## Ag3Pd3Te8 (space group R-3m)
r2SCAN+rVV10 results
electrons per atom (filled shells, Te 5p): 4.3
band centre from the Fermi level (filled shells, Te 5p): -3.20 eV

## Na3CrCl6 (space group P-31c), at 300 kelvin
r2SCAN+U results
lattice thermal conductivity (a): 0.88 W/(m K)
lattice thermal conductivity (b): 0.88 W/(m K)
lattice thermal conductivity (c): 1.0 W/(m K)

## AgAlSe2 (space group P-4m2), conduction electrons
r2SCAN with spin–orbit coupling results
highest power factor over relaxation time (300 K): 1.6 ×10¹⁰ W/(m K² s)
highest power factor over relaxation time (600 K): 4.5 ×10¹⁰ W/(m K² s)
highest power factor over relaxation time (900 K): 8.0 ×10¹⁰ W/(m K² s)

## Zr3Si2As4 (space group Pmm2)
r²SCAN results
bulk modulus: 123 GPa

## GaSnO2 (space group C2/m)
r2SCAN+rVV10 results
density: 6.37 g/cm³
energy above competing phases: 148 meV/atom
cohesive energy: 4.61 eV/atom
states at Fermi level: 0.17 per eV per atom

## Hf5Si3 (space group P63/mcm), Lu substituting for Hf (8-fold site), 1 in 20
HSE results
density of states within about 0.4 eV of the Fermi level: 0.360 states/eV per atom

## Hg4SiSe6 (space group Cc)
r2SCAN+rVV10 results
volume: 26.3 Å³ per atom
lab value: volume = 25.87 Å³/atom (diffraction)

## As2Te3(100) (C2/m) contacted by Hf(10-10) (P6_3/mmc)
r2SCAN+rVV10 with HSE06 band edges results
remark: this method failed a lab check: a barrier's change between two metals on one substrate
electron barrier: 0.03 eV
hole barrier: 0.63 eV

## Mg3ZnO4 (space group R-3m)
r²SCAN results
highest phonon frequency: 701 cm-1
highest longitudinal phonon frequency at gamma: 701 cm-1
mean phonon frequency: 368 cm-1
Debye temperature of the mean phonon frequency: 706 K
widest phonon gap: 0 cm-1
zero point energy: 68.5 meV/atom

## CdPtGeO5 (space group C2/c)
r²SCAN results
energy above hull: 38 meV/atom
cohesive energy: 4.35 eV/atom
density: 7.89 g/cm³
formation energy with spin-orbit coupling: -1.253 eV/atom

## SrGe2P2 (space group R-3m), Si on the P site, 1 of 14 replaced
r2SCAN+rVV10 results
lattice constant a: 3.861 Å
lattice constant c: 25.34 Å
mean distance from the doped site to its 3 nearest neighbours: 2.483 Å
change in volume per atom: -0.071 %

## Zr4NbC4 (space group I4/m)
r²SCAN results
plasma frequency: 3.67 eV
rms Fermi velocity: 3.85 ×10⁵ m/s
resistivity times mean free path: 15.6 ×10⁻¹⁶ Ω m²
lowest plasma frequency: 3.45 eV
highest plasma frequency: 3.77 eV
resistivity times mean free path along best axis: 14.9 ×10⁻¹⁶ Ω m²

## CaZnSnAs2 (space group Cmc2_1)
r²SCAN results
elastic constant (C11): 110 GPa
elastic constant (C12): 28.5 GPa
elastic constant (C13): 19.9 GPa
elastic constant (C22): 66.7 GPa
elastic constant (C23): 33.5 GPa
elastic constant (C33): 81.1 GPa

## NiMnIn2O6 (space group P2_1/c)
r2SCAN+U results
Curie temperature: 87 K
mean field temperature: 129 K
Curie Weiss temperature: 120 K
magnon bandwidth: 60 meV
spin wave stiffness: 51 meV Å²
exchange stiffness: 0.98 pJ/m

## C4H8N2S2 (space group C2/c), under 2 GPa
HSE06+BSE results
binding energy of the lowest direct exciton: 1.482 eV
energy of the lowest bright exciton: 4.097 eV
refractive index at 589 nm with excitons: 2.015

## Na2Sb2TeSe3 (space group P1)
PET-OMat-S+D3(BJ) (machine-learned potential) results
remark: without LO-TO splitting
top optical phonon: 211 cm⁻¹

## Hf3Si2 (space group P4/mbm), As at infinite dilution
r²SCAN results
remark: it replaces Si; with a chemical potential of -1.33 eV for the replaced atom
heat of solution from its element: -1.74 eV

## Co3Mn3Nb2O16 (space group P1)
r2SCAN+U results
log moment slope with log volume: 1.43
hydrostatic bulk modulus: 137 GPa

## ZnNi2Se3 (space group P-3m1)
r²SCAN results
energy of formation: -0.32 eV per atom

## Na4GaI5 (space group C2/m), (100) surface, 19.7 Å film
MS1 results
surface electron affinity: 1.90 eV

## Nb4NiGe (space group P4/mcc)
r²SCAN results
interband ε2 (3 eV): 20
interband ε2 (5 eV): 10

## MnNi5Ge (space group P4/mmm)
r²SCAN results
permittivity at 633 nm (ε1): -2.6
permittivity at 633 nm (ε2): 29

## ZnCrFeO4 (space group Fd-3m), disordered solid solution
HSE results
calculated band gap: 3.01 eV

## Gd2Hf2O5S2 (space group I4/mmm), at 600 K
r²SCAN results
frequency below which heat is carried (50%): 58 cm-1
frequency below which heat is carried (90%): 235 cm-1

## RbCoFeF6 (space group P-1)
r2SCAN+U results
nearest neighbours (Fe–F): 1.92 Å
nearest neighbours (Co–F): 1.98 Å
nearest neighbours (Rb–F): 2.89 Å

## Li5PaO5 (space group C2/m)
r2SCAN shifted to the HSE06 gap with spin–orbit coupling results
onset of direct absorption at 1 per μm: 4.97 eV
calculated onset above band gap: 0.26 eV
onset of direct absorption at 10 per μm: 5.99 eV
direct absorption at 589 nm: 0.00 per μm
efficiency of an ideal solar cell 0.5 μm thick by direct absorption: 0.0 %

## Ga2HfCl6 (space group P-31m)
r2SCAN+rVV10 results
volume: 28.9 Å³ per atom

## Cr2TaTe6 (space group C2/m)
r2SCAN+rVV10 results
electrons per atom (filled shells, Te 5p): 4.3
band centre from the Fermi level (filled shells, Te 5p): -2.67 eV

## CoTiTa2O8 (space group Immm)
HSE06, on the structure from r2SCAN+U results
electronic permittivity: 5.16

## Rb2YScSeS3 (space group Pm)
SevenNet-0 (machine-learned potential) results
energy of formation: -1.76 eV per atom

## ScHfRu2 (space group P4/mmm)
r²SCAN results
remark: metallic, and in good metals electrons carry most of the heat
bulk over shear modulus: 2.05
longitudinal sound speed: 5.28 km/s
transverse sound speed: 2.87 km/s
mean sound speed: 3.20 km/s
Debye temperature: 374 K
minimum lattice thermal conductivity: 0.94 W/(m K)

## CeSI (space group Pbca)
r2SCAN+rVV10 results
energy of formation: -2.09 eV per atom